First-principles data

At the PBEsol level, Cl3 K2 Tl1 (Immm, No. 71) (+1% biaxial strain parallel to (100)) shows a V/N of 31 Å^3/atom.

According to LDA, Hf1 Ir1 Ru1 Si2 (I-4m2, No. 119) has a V/N of 15 Å^3/atom.

According to PBEsol, Al1 Ba1 Mg1 Pt2 (I-4m2, No. 119) has a V/N of 21 Å^3/atom.

According to r2SCAN+rVV10, BaPdCl5 (Immm) has a V/N of 26 Å^3/atom.

According to EAM (force field), D023 ZrAl₃ (I4/mmm, No. 139) has a V/N of 18 Å^3/atom. In experiments on it, the volume is 17.34 Å³/atom (diffraction).

At the r2SCAN+U+rVV10 level, Cl5 K1 Tl2 V1 (Immm, No. 71) shows a V/N of 29 Å^3/atom.

At the r2SCAN level, Ni2 Rh3 Sr1 (P6/mmm, No. 191) shows a V/N of 16 Å^3/atom.

According to MACE-MPA-0 (machine-learned potential), Co2B (I4/mcm) has a V/N of 9 Å^3/atom. As measured, Co2B (I4/mcm) has a volume of 8.85 Å³/atom (diffraction).

According to GFN1-xTB (tight binding), Ge2 Si1 Sn1 (Pmm2, No. 25) has a V/N of 26 Å^3/atom.

According to r2SCAN, Au5 Mg4 Pd1 (P4/mmm, No. 123) has a V/N of 17 Å^3/atom.

According to r2SCAN, Ni1 S8 Ti4 (R-3m, No. 166) has a V/N of 18 Å^3/atom.

According to r2SCAN+U, TlPuVCl6 (P-31c) has a V/N of 31 Å^3/atom.

According to PBEsol, ScAgGa (P-62m) has a V/N of 18 Å^3/atom.

At the r2SCAN+rVV10 level, K1 Se4 Ti2 (P2/m, No. 10) shows a V/N of 26 Å^3/atom.

According to r2SCAN, TaNbCu3Al3 (P4mm) (-3% biaxial strain in the (001) plane) has a V/N of 14 Å^3/atom.

At the r2SCAN level, Cu2 Mg3 Rh1 (P4/mmm, No. 123) shows a V/N of 15 Å^3/atom.

According to revTPSS, Mg1 Sn1 Zr2 (P4/mmm, No. 123) has a V/N of 21 Å^3/atom.

According to r2SCAN+U, Ni1 O6 Rh1 Ru1 (P-31c, No. 163) has a V/N of 10 Å^3/atom.

At the r2SCAN level, K2ZrW3O12 (R-3m) shows a V/N of 16 Å^3/atom.

At the rMS-RPBEl level, Mo1 Ni1 Ru2 (P4/mmm, No. 123) shows a V/N of 13 Å^3/atom.

At the r2SCAN+rVV10 level, Mo4 S1 Te9 Ti1 (Cm, No. 8) shows a V/N of 26 Å^3/atom.

At the PBEsol level, Co1 Pd2 (Cmcm, No. 63) (parallel (FM) spin order) shows a V/N of 13 Å^3/atom.

According to r2SCAN+U, CsBaPuBr6 (P-31c) has a V/N of 47 Å^3/atom.

At the rVV10 level, CTe2 (P42/mnm) shows a V/N of 35 Å^3/atom.